UO2(SO4) (P21/c): calculated and measured properties

Volume: measured: 15.08 Å³/atom (diffraction) | calculated: r2SCAN+rVV10 14.74 Å³/atom; HSE06+D3 14.53 Å³/atom
Formation energy: measured: -1845.6 kJ/mol, or -2.391 eV/atom (formation enthalpy, β, 298.15 K, solution calorimetry); -1845.1 kJ/mol, or -2.3904 eV/atom (formation enthalpy, β, 298.15 K, solution calorimetry) | calculated: r2SCAN+rVV10 -2.382 eV/atom; HSE06+D3 -2.345 eV/atom